Simulation summary

GAM predicts that Ge(i)^× in NbGeAs (space group P4/nmm) (24-atom cell) has a density of states within about 0.4 eV of the Fermi level of 0.389 states/eV per atom.
vdW-DF-C09 gives Ti2Rh4Ni2B (space group I4/mmm) a density of states within about 0.4 eV of the Fermi level of 0.559 states/eV per atom.
LDA gives Sr(Ba) in LiBa2RuO6 (space group Fm-3m) (1 in 8) a density of states within about 0.4 eV of the Fermi level of 0.534 states/eV per atom, a net spin moment of the cell of 0.000 μB and a largest spin moment on one atom of 0.000 μB.
LDA gives FePd2Au (space group P4/mmm) (spins parallel) a density of states within about 0.4 eV of the Fermi level of 0.704 states/eV per atom, a spin polarisation near the Fermi level of -50.03 % and a largest spin moment on one atom of 2.889 μB.
r²SCAN predicts that RuPdGa2 (space group Fm-3m) has a density of states within about 0.4 eV of the Fermi level of 0.420 states/eV per atom.
r²SCAN predicts that Mg(Ti) in Ti2CrPt2CuAl2 (space group P-4m2) (1 in 8) has a density of states within about 0.4 eV of the Fermi level of 0.508 states/eV per atom.
PBEsol gives Pd(Fe)^× in MnFePd3Ni3 (space group P4mm) (32-atom cell) a density of states within about 0.4 eV of the Fermi level of 0.922 states/eV per atom, a spin polarisation near the Fermi level of -27.09 %, a net spin moment of the cell of 34.87 μB and a largest spin moment on one atom of 3.771 μB.
rVV10 predicts that Sn3TeSe8 (space group R-3m) (+1.5% shear strain between [11-20] and [0001]) has a density of states within about 0.4 eV of the Fermi level of 0.336 states/eV per atom, an energy relative to the unstrained cell of 0.160 meV/atom and a shear stress of 0.124 GPa.
LDA predicts that LaFeO3 (lanthanum ferrite) (space group R-3c) (spins parallel) has a density of states within about 0.4 eV of the Fermi level of 0.553 states/eV per atom, a spin polarisation near the Fermi level of -62.29 % and a largest spin moment on one atom of 2.365 μB. As measured, LaFeO3 (orthorhombic perovskite, Pnma) has an ordered moment of 3.9 μB (for Fe).
AM05 predicts that Bi2O2Te (bismuth oxytelluride) (space group I4/mmm) has a density of states within about 0.4 eV of the Fermi level of 0.071 states/eV per atom.
r²SCAN gives Mg(Y)^× (site 1 of 2) in MgY8S4 (space group C2/m) (26-atom cell) a density of states within about 0.4 eV of the Fermi level of 0.687 states/eV per atom.
PBEsol predicts that Zr substituting for Hf in HfMoN (space group P4/nmm) (12.5% Zr) has a density of states within about 0.4 eV of the Fermi level of 0.415 states/eV per atom.